{"compound": "TaNi₂Si₂", "space_group": "I4/mmm", "method": "LDA", "density of states within about 0.2 eV of the Fermi energy [states/eV per atom]": 0.475}
{"compound": "Cs₂Li₄BiSb", "space_group": "Pmm2", "method": "HSEsol+SOC", "bulk modulus [GPa]": 16}
{"compound": "Mn₂FeI₆", "space_group": "C2/m", "method": "r²SCAN+U+rVV10", "effective mass of electrons in the layer plane [m_0]": 11, "electron effective mass mn* (density of states) [m_0]": 7.5, "300 K effective density of conduction-band states NC [cm⁻³]": 5.2e+20, "CB1–CB2 separation within the CBM spin channel [eV]": 0.11, "mh [m_0]": 1.9, "in-plane hole effective mass [m_0]": 1.5}
{"compound": "K3ScV2O8", "space_group": "P-3m1", "method": "r2SCAN", "ΔE_hull [meV per atom]": 0.0, "atomisation energy per atom [eV atom⁻¹]": 5.55, "density ρ [g/cm^3]": 3.06}
{"compound": "MgRhSb", "space_group": "F4̄3m", "method": "r2SCAN", "CIELAB lightness L*": 74, "CIELAB red-green coordinate a*": -1, "CIELAB b*": -5, "C* (CIELAB color)": 5}
{"compound": "GdAl", "space_group": "Cmcm", "method": "r2SCAN", "calculated band-gap energy [eV]": 0.00}
{"compound": "beta-indium(II) selenide", "system": "temperature: 300", "method": "Boltzmann equation in r²SCAN+rVV10", "lattice thermal conductivity (κxx + κyy + κzz)/3 at 300 K (r2SCAN, BTE) [W/m·K]": 8.58, "κ_lat along the lowest-conductivity axis (T = 300 K, BTE, r²SCAN) [W/m·K]": 1.66, "r2SCAN+rVV10 anisotropy ratio (max/min) of the lattice thermal conductivity at 300 K": 7.2, "mean phonon Γ/ω (r2SCAN+vdW, 300 K) [%]": 0.9, "proportion of κL due to wave-like phonon tunnelling at 300 K (Boltzmann equation, r2SCAN) [%]": 0.43, "experiment": "InSe (R3m): thermal conductivity 0.76 W/(m K) (along c, 295 K, time-domain thermoreflectance)"}
{"compound": "KNaAgP", "space_group": "P2₁/m", "method": "r²SCAN+rVV10", "conduction-band effective mass [m_0]": 0.31}
{"compound": "Ca₂W₂N₅", "space_group": "C2/m", "method": "r2SCAN", "single-crystal elastic constant C11 [GPa]": 196, "single-crystal elastic constant C12 [GPa]": 142, "single-crystal elastic constant C13 [GPa]": 71.1, "single-crystal elastic constant C22 [GPa]": 237, "single-crystal elastic constant C23 [GPa]": 104, "single-crystal elastic constant C33 [GPa]": 180}
{"compound": "Ba₃Rh₂Hg₂", "space_group": "C2/m", "method": "r2SCAN", "resistivity–mean free path product along the worst axis [×10⁻¹⁶ Ω m²]": 37.5}
{"compound": "NaIBr₄", "space_group": "C2/c", "method": "r²SCAN+rVV10", "ΔE_hull [meV per atom]": 20, "atomisation energy per atom [eV atom⁻¹]": 2.03, "density ρ [g/cm^3]": 3.80, "formation energy with SOC [eV atom⁻¹]": -0.607}
{"compound": "La2Cu3SnGe4", "space_group": "P-4m2", "method": "r2SCAN", "intensity reflection coefficient at 450 nm [%]": 55, "intensity reflection coefficient at 550 nm [%]": 57, "intensity reflection coefficient at 633 nm [%]": 59, "intensity reflection coefficient at 650 nm [%]": 59}
{"compound": "CoNi2Al3", "space_group": "P4/mmm", "method": "r2SCAN", "wavelength of the dip in reflectivity [nm]": 550, "dip reflectance [%]": 37}
{"compound": "P3₁21 Te(101̄0) covered by I4₁/amd LuVO₄(100)", "method": "r²SCAN+rVV10", "separation work [J m⁻²]": 0.35, "smallest cross-interface atomic separation [angstrom]": 3.13, "dipole-induced potential shift at the interface [eV]": 0.67}
{"compound": "Sc6MgPt5", "space_group": "Immm", "method": "r2SCAN", "DOS at the Fermi level [per eV per atom]": 0.65}
{"compound": "melt-quenched amorphous Ga₄₀O₆₀", "system": "substitutional indium impurity at the gallium site, mean value for the sites sampled", "method": "r2SCAN", "remark": "the same calculation in HSE06 failed its lab check; a learned potential made the glass; only 2 of 6 sites gave a value", "(0/−1) charge transition level above the VBM [eV]": 3.65, "(−1/−2) charge transition level above the VBM [eV]": 2.43}
{"compound": "CoNiSi₄", "space_group": "Pmmn", "system": "+1.5% (100) biaxial strain", "method": "WC", "atomic volume [Å^3/atom]": 13.0}
{"compound": "Fe₂Ni₉Zn", "space_group": "P4/mmm", "method": "r2SCAN", "free-carrier plasma frequency [eV]": 5.61, "Fermi-surface rms average of vF [×10⁵ m/s]": 5.33, "figure of merit ρ0λ [×10⁻¹⁶ Ω m²]": 10.4, "smallest principal plasma frequency [eV]": 5.54, "largest principal value of ωp [eV]": 5.65, "ρλ product along the best axis [×10⁻¹⁶ Ω m²]": 10.0}
{"compound": "SrHfO3", "space_group": "Pnma", "system": "Ce on Sr's site", "method": "HSE06", "remark": "further charges may be stable", "emission linewidth at 300 K for electron capture by the +2 charge state [eV]": 0.71}
{"compound": "lanthanum aluminum oxide (LaAlO₃)", "space_group": "Imma", "method": "r2SCAN", "magnitude of the Al quadrupole coupling constant [MHz]": 0.140, "max. NQR freq. (Al) [MHz]": 0.038}
{"compound": "IrSbSe₄", "space_group": "C2/m", "method": "r²SCAN+rVV10", "single-crystal elastic constant C11 [GPa]": 42.9, "single-crystal elastic constant C12 [GPa]": 16.5, "single-crystal elastic constant C13 [GPa]": 36.1, "single-crystal elastic constant C22 [GPa]": 151, "single-crystal elastic constant C23 [GPa]": 39.3, "single-crystal elastic constant C33 [GPa]": 105}
{"compound": "Ti₂Ni", "space_group": "I4/mcm", "method": "r2SCAN", "resistivity–mean free path product along the worst axis [×10⁻¹⁶ Ω m²]": 20.5}
{"compound": "Mg₂HgCdS₄", "space_group": "I4̄2m", "system": "substitutional fluorine impurity at the sulfur site, defect formation energy minimized over growth conditions", "method": "r²SCAN with HSE06 band edges", "remark": "further charges may be stable", "defect formation energy at mid-gap [eV]": 1.05}
{"compound": "BaAu₂SnTe₄", "space_group": "C222₁", "method": "a fit to the RPA's screening (on r²SCAN's bands)", "inverse screening length μ [Å⁻¹]": 1.14}
{"compound": "manganic phosphate (MnPO₄)", "space_group": "Pnma", "method": "r²SCAN+U", "remark": "elastically unstable", "density ρ [g/cm^3]": 3.76, "experiment": "density 3.4 g/cm³ (purpurite)"}
{"compound": "Ca2PdO4", "space_group": "Pbam", "method": "r2SCAN", "shear modulus [GPa]": 64.9, "Young's modulus [GPa]": 166, "Poisson coefficient": 0.28, "density ρ [g/cm^3]": 4.79, "inverse volume compressibility [GPa]": 125, "Ranganathan–Ostoja-Starzewski anisotropy index": 0.37}
{"compound": "C₄H₁₂F₄O₂Se₂Sn₂", "space_group": "P1̄", "method": "r²SCAN+D3(BJ)", "remark": "doubtful", "conduction-band effective mass [m_0]": 1.61}
{"compound": "BiCu3Ni4O12", "space_group": "Im-3", "method": "r²SCAN+U", "asymmetry parameter of the electric field gradient at Ni": 0.00, "magnitude of the Ni quadrupole coupling constant [MHz]": 5.41, "max. NQR freq. (Ni) [MHz]": 2.70, "main component Vzz of the EFG tensor at O [×10²¹ V/m²]": -13.1, "asymmetry parameter of the electric field gradient at O": 0.09, "magnitude of the O quadrupole coupling constant [MHz]": 8.11}
{"compound": "BaPdPtAl₂", "space_group": "P4/nmm", "method": "r2SCAN", "wavelength of the dip in reflectivity [nm]": 410, "dip reflectance [%]": 31}
{"compound": "YScCuGa", "space_group": "F4̄3m", "method": "r2SCAN", "volume-normalised absorption cross-section of a small spherical particle in water over 400–700 nm [μm²/μm³]": 16, "volume-normalised absorption cross-section of a small spherical particle in water over 700–1350 nm [μm²/μm³]": 6.4}
{"compound": "La₆Ir₃Ga", "space_group": "P2₁/m", "method": "r2SCAN", "Ga 4s electron count per atom (filled states)": 1.3, "occupied Ga 4s band centre relative to EF [eV]": -5.75, "Ga 4p electron count per atom (filled states)": 2.2, "occupied Ga 4p band centre relative to EF [eV]": -0.97}
{"compound": "Zr2Ni5Ir", "space_group": "Pbam", "method": "r2SCAN", "atomic volume [Å^3/atom]": 13.3}